{"compound": "copper germanium sulfide", "space_group": "Imm2", "system": "-1.5% uniaxial deformation along [010]", "method": "HSE06", "remark": "without LO-TO splitting", "top zone-centre optical mode [cm⁻¹]": 429}
{"compound": "GaScInN3", "space_group": "Imm2", "method": "PBEsol", "remark": "without LO-TO splitting", "top zone-centre optical mode [cm⁻¹]": 573}
{"compound": "potassium lutetium tungstate", "space_group": "C2/c", "method": "PET-MAD, harmonic, on a structure that the potential relaxed and DFT didn't", "remark": "without LO-TO splitting", "top zone-centre optical mode [cm⁻¹]": 894}
{"compound": "aravaipaite (Pb3AlF9·H2O)", "space_group": "P-1", "method": "r2SCAN", "remark": "without LO-TO splitting", "top zone-centre optical mode [cm⁻¹]": 3499}
{"compound": "SrPb3Ti4O12", "space_group": "Amm2", "method": "MACE-MPA-0+D3(BJ) (machine-learned potential)", "remark": "without LO-TO splitting", "top zone-centre optical mode [cm⁻¹]": 807}
{"compound": "gadolinium pyrosilicate", "space_group": "Pnma", "method": "r2SCAN", "remark": "without LO-TO splitting", "top zone-centre optical mode [cm⁻¹]": 1040}
{"compound": "Sr2CrNbO6", "space_group": "C2/m", "system": "+3% uniaxial deformation along [010]", "method": "r2SCAN", "remark": "not the ground state; without LO-TO splitting", "top zone-centre optical mode [cm⁻¹]": 817}
{"compound": "TeS", "space_group": "P2_12_12_1", "method": "r2SCAN+rVV10", "remark": "without LO-TO splitting", "top zone-centre optical mode [cm⁻¹]": 344}
{"compound": "Ca3SiO", "space_group": "Imma", "system": "(001)-plane biaxial strain: -1%", "method": "r2SCAN", "remark": "without LO-TO splitting", "top zone-centre optical mode [cm⁻¹]": 409}
{"compound": "Zr15VO32", "space_group": "P1", "method": "r2SCAN", "remark": "without LO-TO splitting", "top zone-centre optical mode [cm⁻¹]": 797}
{"compound": "TiIrGe", "space_group": "P-6m2", "method": "SevenNet-l3i5 (machine-learned potential)", "remark": "without LO-TO splitting", "top zone-centre optical mode [cm⁻¹]": 201}
{"compound": "CaAg6F12", "space_group": "P1", "method": "r2SCAN", "remark": "without LO-TO splitting", "top zone-centre optical mode [cm⁻¹]": 472}
{"compound": "MgHg3S2Se2", "space_group": "R3m", "system": "at the lattice parameters of MgCd3S2Se2", "method": "PBEsol", "remark": "without LO-TO splitting", "top zone-centre optical mode [cm⁻¹]": 314}
{"compound": "Ba2NdSbO6", "space_group": "R-3", "method": "r2SCAN", "remark": "without LO-TO splitting", "top zone-centre optical mode [cm⁻¹]": 741}
{"compound": "Gd2HfO5", "space_group": "Pnma", "method": "r2SCAN", "remark": "without LO-TO splitting", "top zone-centre optical mode [cm⁻¹]": 747}
{"compound": "InAl2P2Bi", "space_group": "I-4m2", "method": "PBEsol", "remark": "without LO-TO splitting", "top zone-centre optical mode [cm⁻¹]": 384}
{"compound": "NbRhP", "space_group": "Pnma", "method": "r2SCAN", "remark": "has imaginary modes; without LO-TO splitting", "top zone-centre optical mode [cm⁻¹]": 394}
{"compound": "α-molybdenum trioxide", "space_group": "Pnma", "method": "r2SCAN+rVV10", "remark": "without LO-TO splitting", "top zone-centre optical mode [cm⁻¹]": 1058, "measured": "highest zone-centre phonon = 996 cm⁻¹ (298 K, b_u Mo-O1 stretch, infrared spectroscopy)"}
{"compound": "rubidium hexachlorostannate", "space_group": "Fm-3m", "method": "r2SCAN+rVV10", "remark": "without LO-TO splitting", "top zone-centre optical mode [cm⁻¹]": 315, "measured": "highest zone-centre phonon = 318 cm⁻¹ (at room temperature, by Raman spectroscopy, on small crystals)"}
{"compound": "C9H8INO2S", "space_group": "P-1", "system": "under 6 GPa pressure", "method": "PET-MAD-S 1.6+D3(BJ) (machine-learned potential)", "remark": "without LO-TO splitting", "top zone-centre optical mode [cm⁻¹]": 3197}
{"compound": "zinc-blende CdTe", "space_group": "F-43m", "system": "+0.8% uniaxial strain along [110]", "method": "MACE-MPA-0 (machine-learned potential)", "remark": "without LO-TO splitting", "top zone-centre optical mode [cm⁻¹]": 124, "measured": "unstrained CdTe (F-43m): highest zone-centre phonon = 141 cm⁻¹ (Raman scattering)"}
{"compound": "CaGeBr4", "space_group": "C2/m", "system": "on the lattice of CaGeCl4", "method": "r2SCAN+rVV10", "remark": "without LO-TO splitting", "top zone-centre optical mode [cm⁻¹]": 261}
{"compound": "ordered ZnGa0.5Al0.5", "space_group": "C2/m", "system": "under 16 GPa pressure", "method": "HISS", "remark": "without LO-TO splitting", "top zone-centre optical mode [cm⁻¹]": 328}
{"compound": "ScSi2", "space_group": "Cmcm", "method": "PET-OMAD-S (machine-learned potential)", "remark": "without LO-TO splitting", "top zone-centre optical mode [cm⁻¹]": 431}
{"compound": "LuScIn4S8", "space_group": "C2/m", "system": "(010)-plane biaxial strain: -1%", "method": "PBEsol", "remark": "without LO-TO splitting", "top zone-centre optical mode [cm⁻¹]": 297}
{"compound": "antimonselite (antimony selenide)", "system": "(010)-plane biaxial strain: -1%", "method": "r2SCAN+D3(BJ)", "remark": "without LO-TO splitting", "top zone-centre optical mode [cm⁻¹]": 230, "measured": "Sb2Se3 (Pnma): highest zone-centre phonon = 213 cm⁻¹ (at 300 K, by Raman spectroscopy, on a single crystal)"}
{"compound": "CdBeSSe", "space_group": "P3m1", "method": "PBEsol", "remark": "without LO-TO splitting", "top zone-centre optical mode [cm⁻¹]": 604}
{"compound": "Ta2CoAl3", "space_group": "R-3m", "system": "+0.5% uniaxial deformation along [11-20]", "method": "EAM (force field)", "remark": "doubtful: it relaxed to a cell whose proportions differ from the given one's by over 8%; without LO-TO splitting", "top zone-centre optical mode [cm⁻¹]": 451}
{"compound": "KAgF6", "space_group": "R-3m", "system": "under 6 GPa pressure", "method": "r2SCAN", "remark": "without LO-TO splitting", "top zone-centre optical mode [cm⁻¹]": 654}
{"compound": "K2ZnS2", "space_group": "Ibam", "method": "HSE06", "remark": "without LO-TO splitting", "top zone-centre optical mode [cm⁻¹]": 301}
{"compound": "RuNi2Zn3", "space_group": "P4/mmm", "method": "PBEsol", "remark": "without LO-TO splitting", "top zone-centre optical mode [cm⁻¹]": 251}
{"compound": "LiNbO3-type nickel titanate", "method": "r2SCAN+U", "remark": "without LO-TO splitting", "top zone-centre optical mode [cm⁻¹]": 774, "measured": "NiTiO3 (R-3): highest zone-centre phonon = 705 cm⁻¹ (powder, Raman spectroscopy)"}